First-principles data

r2SCAN+D3(BJ) gives epsilon-indium(II) selenide (+1.6% [0001] uniaxial strain) (remark: without LO-TO splitting) a top optical phonon of 229 cm⁻¹. In the lab, unstrained InSe (P-6m2) shows a highest zone-centre phonon of 226 cm⁻¹ (Raman scattering).

DFT-PBEsol gives stannite-type Cu2CdGeTe4 (fixed Cu2ZnGeTe4 cell) (remark: without LO-TO splitting) a top optical phonon of 237 cm⁻¹.

DFT-PBEsol gives Zn4As2IBr (I-4) (+1.6% biaxial strain in the (100) plane, other dimensions held) (remark: without LO-TO splitting) a top optical phonon of 286 cm⁻¹.

PBEsol+U+D3(BJ) gives Na2Li4UO6 (P-3m1) (remark: without LO-TO splitting) a top optical phonon of 761 cm⁻¹.

SevenNet-0 (machine-learned potential) predicts that orthorhombic ScAlO3 (scandium orthoaluminate) (Pmn2_1) (remark: without LO-TO splitting) has a top optical phonon of 1044 cm⁻¹.

DFT (r2SCAN) gives monoclinic Ag4CuF7 (C2/m) (remark: has imaginary modes; without LO-TO splitting) a top optical phonon of 551 cm⁻¹.

DFT (r2SCAN) gives monoclinic Sr2CaIn3Bi6 (C2/m) (under +3% shear between [001] and [010]) (remark: without LO-TO splitting) a top optical phonon of 153 cm⁻¹.

B1WC predicts that tetragonal RbMgBi (P4/nmm) (remark: without LO-TO splitting) has a top optical phonon of 248 cm⁻¹.